{"formula": "YCu₉Ag₂", "sg": "R3̄m, no. 166", "xc": "r2SCAN", "elastic stiffness C11 [GPa]": 187, "elastic stiffness C12 [GPa]": 97.3, "elastic stiffness C13 [GPa]": 94.4, "elastic stiffness C33 [GPa]": 201, "elastic stiffness C44 [GPa]": 46.1, "elastic stiffness C14 [GPa]": 5.8}
{"formula": "post-perovskite alumina", "case": "at 4.5 GPa", "xc": "HSE06", "volume per atom [Å³ per atom]": 8.0, "observed": "Al2O3 (R-3c) at ambient pressure: volume = 8.50 Å³/atom (diffraction)"}